Calculated properties

hcp Li (P63/mmc); DFT (r2SCAN); resistivity from phonons at 300 K (in the basal plane): 9.031 μΩ cm; resistivity from phonons at 300 K (along c): 9.219 μΩ cm; electron-phonon coupling constant λ: 0.369; electrons' mean free path at 300 K: 11.60 nm [experiment: Li (Im-3m): resistivity = 9.32 μΩ cm (298 K); Li (bcc, Im-3m): resistivity = 8.5 μΩ cm; Li (phase not stated): electron–phonon coupling constant = 0.45 (point-contact (transport-like) lambda, free-electron model, point-contact spectroscopy)]
ZrHfC (R3m), on the lattice of HfTiC; DFT (PBEsol); resistivity from phonons at 300 K (in the basal plane): 13.37 μΩ cm; resistivity from phonons at 300 K (along c): 19.19 μΩ cm; electron-phonon coupling constant λ: 0.241; electrons' mean free path at 300 K: 10.66 nm
fcc copper, -0.75% biaxial strain in the (001) plane; DFT (r2SCAN); resistivity from phonons at 300 K (in the basal plane): 1.693 μΩ cm; resistivity from phonons at 300 K (along c): 1.687 μΩ cm; electron-phonon coupling constant λ: 0.125; electrons' mean free path at 300 K: 40.08 nm [experiment: unstrained Cu (Fm-3m): resistivity = 1.72 μΩ cm (OFHC copper), electron–phonon coupling constant = 0.13 (average over Fermi surface); unstrained Cu (fcc, Fm-3m): resistivity = 1.724 μΩ cm]
rock salt titanium carbide (Fm-3m), +2.4% biaxial strain in the (001) plane, other dimensions held; DFT (PBEsol); resistivity from phonons at 300 K (in the basal plane): 16.03 μΩ cm; resistivity from phonons at 300 K (along c): 14.84 μΩ cm; electron-phonon coupling constant λ: 0.225; electrons' mean free path at 300 K: 17.73 nm [experiment: unstrained TiC (cubic (A1), Fm-3m): resistivity = 68 μΩ cm; unstrained TiC (face centered cubic, Fm-3m): resistivity = 60 μΩ cm (293 K)]
yttrium diboride (YB$_2$) (P6/mmm), on the lattice of LuB2; DFT (PBEsol); resistivity from phonons at 300 K (in the basal plane): 11.35 μΩ cm; resistivity from phonons at 300 K (along c): 14.68 μΩ cm; electron-phonon coupling constant λ: 0.399; electrons' mean free path at 300 K: 10.46 nm [experiment: unstrained YB2 (AlB2 type, P6/mmm): resistivity = 39 μΩ cm (single crystal, in the basal plane); unstrained YB2 (P6/mmm): resistivity = 39 μΩ cm (300 K)]
TaMo3 (P4/mmm), on the lattice of WMo3; DFT (r2SCAN); resistivity from phonons at 300 K (in the basal plane): 4.164 μΩ cm; resistivity from phonons at 300 K (along c): 4.082 μΩ cm; electron-phonon coupling constant λ: 0.248; electrons' mean free path at 300 K: 19.94 nm
PtIr$_3$ (P-6m2); DFT (r2SCAN); resistivity from phonons at 300 K (in the basal plane): 18.94 μΩ cm; resistivity from phonons at 300 K (along c): 17.30 μΩ cm; electron-phonon coupling constant λ: 0.839; electrons' mean free path at 300 K: 2.857 nm
molybdenum dihydride (MoH$_2$) (I4/mmm), on the lattice of TiH2; DFT (r2SCAN); resistivity from phonons at 300 K (in the basal plane): 26.16 μΩ cm; resistivity from phonons at 300 K (along c): 30.45 μΩ cm; electron-phonon coupling constant λ: 1.137; electrons' mean free path at 300 K: 2.326 nm